| compound | space group | system | theory | remark | result | experimental value |
|---|---|---|---|---|---|---|
| TbIr3B2 | P6/mmm | - | r²SCAN | - | average DOS within approximately ±0.4 eV of the Fermi level 0.383 states/eV per atom; spin polarization P close to the Fermi level -21.46 %; largest local spin magnetic moment μ_spin 5.826 Bohr magnetons | - |
| YAgSeS | P21 | - | HSE06 + spin-orbit coupling | - | relaxation-time-normalized electrical conductivity of the undoped crystal along its most conductive axis at 900 K 2.4e-05 ×10¹⁸ per Ω m s; undoped σ/τ along the second-best conducting axis at 900 K 2e-05 ×10¹⁸ per Ω m s; undoped electrical conductivity over relaxation time along the third principal axis at 900 K 1.7e-05 ×10¹⁸ per Ω m s | - |
| C2/m TaTe2(20-1) on Pmn21 Cu2MgSiS4(010) | - | - | r2SCAN+rVV10 | - | shortest distance across the interface 2.68 Å; interface dipole (ID) -0.27 eV | - |
| SrMgPd2Ge2 | P-3m1 | - | HSE06 | - | theoretical VBM–CBM gap 0.0 eV | - |
| CaIn15Sn4 | P4/mmm | - | r²SCAN | - | spectral extent of optical hyperbolicity 0.00 eV; mean imaginary part of the interband dielectric function from 800 to 2500 nm 87 | - |
| Cr2TaMoC4 | Pmm2 | uniaxial [010] strain of -0.75% | PBEsol | - | theoretical VBM–CBM gap 0.0 eV | - |
| γ-Ni2Zn11 | - | - | r²SCAN | - | bulk elastic modulus 118 GPa | - |
| half-Heusler YbNiSb | - | - | HSE06 | - | theoretical VBM–CBM gap 0.0 eV | - |
| VFe6Co | I4/mmm | - | r²SCAN | - | shear modulus μ 101 GPa; Young modulus 255 GPa | - |
| ZnMn5Cl12 | C2/m | - | r2SCAN+U+rVV10 | - | mh* along a 1.9 m0; hole effective mass along b 1.9 m0 | - |
| C3H3BrN2O3 | P21/m | - | rVV10 | doubtful | mh* (harmonic average over directions) 2.891 m0 | - |
| MgHf2Ir3 | P4/mmm | - | r²SCAN | - | EFG tensor eigenvalue Vzz for Mg -0.28 ×10²¹ V/m²; EFG asymmetry (Mg) 0.00; Mg NQCC (absolute value) 1.36 MHz; highest NQR transition frequency for Mg 0.408 MHz; EFG tensor eigenvalue Vzz for Hf 1.09 ×10²¹ V/m²; EFG asymmetry (Hf) 0.00 | - |
| Rb2Zn3SiAs4 | C222 | - | phonons at Γ and the response to a field (r2SCAN+rVV10) | - | static dielectric constant εs (AMSET input) 14.2; polar phonon effective energy ħω_eff 18 meV | - |
| tantalum(V) oxide (Ta2O5) | Pmmn | under uniaxial strain of +3% in the [010] direction, other dimensions fixed | PBEsol | - | theoretical direct band gap 2.804 eV | unstrained Ta2O5 (Amm2): band gap 4.0 eV (powder, diffuse reflectance) |
| LaSc4Pd5 | P4/mmm | - | r²SCAN | - | unscreened intraband plasma energy 4.91 eV; minimum Drude plasma frequency over polarization directions 2.45 eV; ħω of the lowest plasmon 10.80 eV; plasmonic quality factor −ε1/ε2 at 633 nm 0.61; percentage of solar radiation absorbed by an opaque slab 38 %; visible light transmission (VLT) through a 10 nm film 46 % | - |
| melt-quenched amorphous Si–Mg–O (20.9 at.% Si, 18.6 at.% Mg and 60.5 at.% O) | - | - | r2SCAN+rVV10 | a learned potential made the glass | material density 2.71 g/cm³ | - |
| Pt3Ga/GaAs(001) | - | - | r2SCAN with HSE06 band edges | this method failed its lab check | n-type Schottky barrier 0.87 eV; p-type Schottky barrier 0.35 eV | - |
| YCu2Zn10 | Fmmm | - | r²SCAN | - | EFG tensor eigenvalue Vzz for Y -2.52 ×10²¹ V/m²; EFG asymmetry (Y) 0.52; EFG tensor eigenvalue Vzz for Cu -1.28 ×10²¹ V/m²; EFG asymmetry (Cu) 0.68; Cu NQCC (absolute value) 6.80 MHz; highest NQR transition frequency for Cu 3.66 MHz | - |
| Ca2ZnN2 | I4/mmm | Li substituting for Ca, at the allowed chemical potentials that minimize its formation energy | r2SCAN with HSE06 band edges | - | ΔEf(q = +1) with the Fermi energy at the VBM 2.67 eV; ΔEf(q = 0) with the Fermi energy at the VBM 2.38 eV; ΔEf(q = -1) with the Fermi energy at the VBM 2.45 eV | - |
| Pb2GdSbO6 | C2/m | - | r²SCAN | - | valence band effective density of states Nv at 300 K 9.7e+19 cm^-3; VB1–VB2 splitting in the spin channel of the VBM 0.21 eV; magnitude of the VBM offset between spin channels 0.00 eV | - |
| CoMn3N4 | I-42m | - | r2SCAN + spin-orbit coupling | - | μ₀M_spin 1.07 T | - |
| AlCoRhNi | Pmmm | - | SevenNet-0 (machine-learned potential) | - | min. optical phonon freq. at Γ (imag. as negative) 105.8 cm⁻¹ | - |
| bulk 2H-molybdenum(IV) sulfide | P63/mmc | interstitial vanadium diffusion, doubly positive, unpaired electrons: 3 | HSE06 | r2SCAN's barrier changed by -0.14 eV from the smaller supercell to the larger, so it may not be converged in the cell's size | energy barrier for migration within the (0 0 1) plane 1.31 eV | - |
| Pb3Fe2(PO4)4 | P21/c | - | HSE06 | - | largest sphere-integrated Fe moment magnitude 4.11 Bohr magnetons | - |
| Pb(111) on MgTiO3(10−14) | - | - | r2SCAN+rVV10 with HSE06 band edges | - | n-type Schottky barrier 0.90 eV | - |
| Ag2In2GaSn3 | C222 | biaxially strained by -1% in the (100) plane | HSE06 | doubtful: it relaxed to a cell whose proportions differ from the given one's by over 8% | average DOS within approximately ±0.2 eV of the Fermi level 0.357 states/eV per atom; E_strain 0.470 meV/atom; avg. in-plane stress (+ = tension) -0.474 GPa | - |
| MgNiAg4Si2S8 | Amm2 | - | SOGGA11 | - | magnetic moment per atom 0.1 μB per atom | - |
| Zn2Al2S5 | P21 | negative charge carriers (e⁻) | HSE06 + spin-orbit coupling | - | thermopower at 600 K for a doping level of 1e+18 cm⁻³ -431 μV/K; thermopower at 600 K for a doping level of 1e+19 cm⁻³ -242 μV/K; thermopower at 600 K for a doping level of 1e+20 cm⁻³ -125 μV/K | - |
| BaNi3Ge2 | P63/mmc | - | r²SCAN | - | NN Ni–Ge separation 2.35 Å; first-neighbor distance r(Ni–Ni) 2.53 Å; NN Ba–Ge separation 3.34 Å | - |
| RbCd4As3 | R-3m | free holes | r2SCAN + spin-orbit coupling | The undoped crystal's own electrons and holes change the coefficient by 10 μV/K or more up to 10¹⁹ per cm³ at 300 K, up to 10²⁰ at 600 K and up to 10²⁰ at 900 K, and the second set's often at heavier doping and lower temperature too. Those values, of which some even have their sign reversed, hang on the gap, and on giving electrons and holes the same relaxation time. r2SCAN usually makes a gap too narrow | thermopower at 300 K for a doping level of 1e+18 cm⁻³ -85 μV/K; thermopower at 300 K for a doping level of 1e+20 cm⁻³ 88 μV/K; thermopower at 300 K for a doping level of 1e+21 cm⁻³ 29 μV/K | - |
| cadmium telluride (CdTe) | - | cadmium divacancy | HSE06 | v_Cd–v_Cd can rearrange into a lower defect | total magnetic moment in charge state -2 0 Bohr magnetons; total magnetic moment in charge state -3 1 Bohr magnetons | - |
| AgMgAlF6 | P-31c | (0001) surface, ending in half a plane of Ag over 3 F, from the bulk band edges | HSE06 | - | valence band maximum below the vacuum level 6.8 eV | - |